Computed values

trigonal TcLiNaBr6 (P-31c) by r²SCAN+rVV10 -> maximum spin moment within an atomic sphere 2.18 μB
monoclinic PtCoY4 (C2/c) by r²SCAN -> maximum spin moment within an atomic sphere 1.15 μB
cubic Cr4AlCuS8 (F-43m) by r²SCAN -> maximum spin moment within an atomic sphere 2.74 μB, energy by which the best altermagnetic configuration is favored over the best non-altermagnetic one -24 meV per magnetic atom [experiment: ordered moment 2.2 μB (for Cr, 2 K, powder neutron diffraction)]
tetragonal ZnFe3V2 (P4/mmm) by r²SCAN -> maximum spin moment within an atomic sphere 2.41 μB